First-principles data

RbSb in P2₁2₁2₁ was studied in r2SCAN+rVV10, where its formation energy equals -0.57 eV per atom. In the lab, it shows a formation enthalpy of -0.5182 eV/atom (298.15 K, National Bureau of Standards selected value).

Within r2SCAN+rVV10, HgMg₂Te₃ in Imm2 is found to have a formation energy of -0.73 eV per atom.

AuKTe in P6₃/mmc was studied in PBEsol, where its formation energy equals -0.63 eV per atom.

Within PBE, Sn₂GeO₆ in P4₂/mnm is found to have a formation energy of -1.58 eV per atom.

MnTl₂Br₅ in P3 was studied in r2SCAN+U+rVV10, where its formation energy equals -0.91 eV per atom.

BaCdOTe in Cmc21 was studied in r²SCAN, where its formation energy equals -1.71 eV per atom.

Within r²SCAN, CdBaSb₂ in I4/mmm is found to have a formation energy of -0.76 eV per atom.

Within rev-vdW-DF2, ReCsCl₄ in P4/mmm is found to have a formation energy of -1.25 eV per atom.

Within r²SCAN, PtCu3 in Pm-3m is found to have a formation energy of -0.16 eV per atom. In experiments on it, the formation enthalpy is -43.19 kJ/mol (powder, direct synthesis calorimetry).

Within PBE, VFeBa₂O₆ in Pmm2 (remark: doubtful: it includes the strain energy of another functional's geometry) is found to have a formation energy of -2.45 eV per atom.

Rh2UO6 in P-31m was studied in r²SCAN, where its formation energy equals -1.94 eV per atom.

Al₃Cu₂Ni in P4/mmm was studied in LDA, where its formation energy equals -0.38 eV per atom.

WTaGe₄ in P4/mmm was studied in RPBE, where its formation energy equals -0.03 eV per atom.

Within PBE, Co₂CaB₂ in Fddd is found to have a formation energy of -0.36 eV per atom.

Within r²SCAN, dinickel boride in I4/mcm (remark: doubtful: it includes the strain energy of another functional's geometry) is found to have a formation energy of -0.29 eV per atom. Experimentally, it has a formation enthalpy of -63.8 kJ/mol (tetragonal, 298 K).

Within PET-MAD-S 1.6+D3(BJ) (machine-learned potential), Nowotny–Juza lithium zinc arsenide is found to have a formation energy of -0.65 eV per atom.